DFT results

Mg1 Sc8 (space group Fmmm) | r²SCAN | mean atomic volume: 24.8 Å³ per atom
C6H14N2 (space group P21/c), +2.25% biaxial strain in the (001) plane | rVV10 | mean atomic volume: 7.6 Å³ per atom [experiment: unstrained C6H14N2 (P21/c): volume = 8.18 Å³/atom (220 K, diffraction)]
Fe1 Ge4 Zn1 (space group I4/mcm) | r²SCAN | mean atomic volume: 15.5 Å³ per atom
AgMnO2 (space group P-1) | PET-OMat-S (machine-learned potential) | mean atomic volume: 13.2 Å³ per atom
Li2 Mg1 Sb1 Se4 Tl1 (space group P63mc) | r2SCAN+rVV10 | mean atomic volume: 23.9 Å³ per atom
LiIn2SbTe2 (space group I-4m2), +0.75% biaxial strain in the (110) plane | HSE06 | mean atomic volume: 34.0 Å³ per atom
As1 Au1 Sr2 (space group R-3m) | MACE-MPA-0 (machine-learned potential) | mean atomic volume: 32.8 Å³ per atom
In2 Pu1 (space group Cmmm) | r²SCAN (remark: not the ground state; doubtful: it relaxed to a cell whose proportions differ from the given one's by over 8%) | mean atomic volume: 26.0 Å³ per atom
As1 Bi1 Rh2 Zr2 (space group Pm) | r²SCAN | mean atomic volume: 20.3 Å³ per atom
Mo1 Nb3 (space group Cmcm) | PBEsol | mean atomic volume: 16.8 Å³ per atom
B2 Ba1 Mg1 O5 (space group C2) | r²SCAN | mean atomic volume: 13.1 Å³ per atom
Au2 Cu1 Ni1 Sn4 (space group C2/m) | HISS | mean atomic volume: 19.8 Å³ per atom
Cl2 Co1 Cu3 H6 O6 (space group P21) | r2SCAN+U | mean atomic volume: 10.5 Å³ per atom
V2MoGe2Si4 (space group C2), at 6 GPa | PET-OMat-S (machine-learned potential) | mean atomic volume: 13.2 Å³ per atom
Mo4 Ta1 W5 (space group P4/mmm), +1.5% biaxial strain in the (001) plane | r²SCAN | mean atomic volume: 16.3 Å³ per atom
ordered KRhSe0.5S1.5 (space group Cm) | PBEsol | mean atomic volume: 20.4 Å³ per atom
BaGaSi (space group P4/nmm) | PBEsol | mean atomic volume: 26.5 Å³ per atom
Am2 Cs2 K1 O14 Si4 (space group Cmmm) | r²SCAN | mean atomic volume: 16.1 Å³ per atom
In2GaF5 (space group I4mm), -1% uniaxial strain along [110] | r2SCAN+rVV10 | mean atomic volume: 18.9 Å³ per atom
O8 Ru2 Sr1 (space group R-3) | r²SCAN | mean atomic volume: 15.9 Å³ per atom
CaGa4O7 (space group C2/c) | r²SCAN | mean atomic volume: 13.7 Å³ per atom [experiment: volume = 13.36 Å³/atom (diffraction)]
Mg3 N4 O2 Ti3 (space group P-3m1) | r²SCAN | mean atomic volume: 9.5 Å³ per atom
Al6 Ni3 Pt2 Ti1 (space group Amm2) | SevenNet-0 (machine-learned potential) (remark: doubtful: it relaxed to a cell whose proportions differ from the given one's by over 8%) | mean atomic volume: 13.6 Å³ per atom
Co3 Sc1 Zr2 (space group P4/mmm) | r²SCAN | mean atomic volume: 16.3 Å³ per atom